Computed values

Compound & Space group & Theory & Remark & Result & experiment \\
\hline
TlAgMgCdSe$_4$ & P222$_1$ & hybrid DFT (HSE06) & - & calculated min. direct gap 0.85 eV; calculated band gap including spin-orbit coupling 0.77 eV & - \\
AgGaSiSe4 & I-4 & hybrid DFT (HSE06) & - & calculated min. direct gap 2.92 eV; calculated band gap including spin-orbit coupling 2.78 eV & AgGaSiSe4 (orthorhombic): band gap 2.63 eV \\
Sm$_2$(CN$_2$)$_3$ & R$\bar{3}$c & hybrid DFT (HSE06) & 4f levels left out & calculated min. direct gap 5.11 eV; calculated band gap including spin-orbit coupling 4.98 eV & - \\
LiAsSe2 & Cc & hybrid DFT (HSE06) & - & calculated min. direct gap 1.24 eV & band gap 1.06 eV (powder) \\
Cs5Sb2Br2 & Cmce & r²SCAN+rVV10 & - & calculated min. direct gap 0.30 eV; calculated band gap including spin-orbit coupling 0.29 eV & - \\
K$_2$GaSb$_2$ & Pnma & hybrid DFT (HSE06) & - & calculated min. direct gap 1.64 eV; calculated band gap including spin-orbit coupling 1.57 eV; calculated minimum direct band gap with spin-orbit coupling 1.62 eV & - \\
CsKSiSe3 & C2/m & hybrid DFT (HSE06) & - & calculated min. direct gap 3.05 eV; calculated band gap including spin-orbit coupling 2.94 eV & - \\
Bi$_2$ScAlO$_6$ & P2$_1$/c & hybrid DFT (HSE06) & - & calculated min. direct gap 3.84 eV; calculated band gap including spin-orbit coupling 3.14 eV; calculated minimum direct band gap with spin-orbit coupling 3.24 eV & - \\
hexagonal perovskite Ba$_5$Nb$_4$O$_{15}$ & - & r²SCAN+D3 & - & calculated min. direct gap 3.24 eV & smallest direct gap 3.9 eV (powder, diffuse reflectance) \\
BiCuO$_3$ & Pnma & hybrid DFT (HSE06) & - & calculated min. direct gap 1.65 eV; calculated band gap including spin-orbit coupling 1.59 eV; calculated minimum direct band gap with spin-orbit coupling 1.64 eV & - \\
CaGd$_2$S$_2$F$_4$ & I4/mmm & hybrid DFT (HSE06) & - & calculated min. direct gap 2.63 eV & - \\
Ge$_7$Si$_9$ & P1 & hybrid DFT (HSE06) & - & calculated min. direct gap 1.10 eV; calculated band gap including spin-orbit coupling 1.00 eV & - \\
Mg$_3$Se$_2$S & Cmc2$_1$ & hybrid DFT (HSE06) & - & calculated min. direct gap 3.85 eV; calculated band gap including spin-orbit coupling 3.77 eV; mass per unit volume 2.90 g/cm3; decomposition energy (negative if stable) 7 meV per atom & - \\
CH9Cl2N5 & P21/c & hybrid DFT (HSE06) & - & calculated min. direct gap 6.28 eV; calculated band gap including spin-orbit coupling 6.28 eV & - \\
C$_8$H$_{18}$N$_4$O$_3$ & C2/c & hybrid DFT (HSE06) & - & calculated min. direct gap 6.43 eV; calculated band gap including spin-orbit coupling 6.26 eV & - \\
Mg3Al2N4 & C2/c & r²SCANh & - & calculated min. direct gap 4.21 eV; mass per unit volume 3.15 g/cm3; decomposition energy (negative if stable) 96 meV per atom & Mg3Al2N4 (hexagonal): density 3.05 g/cm³ \\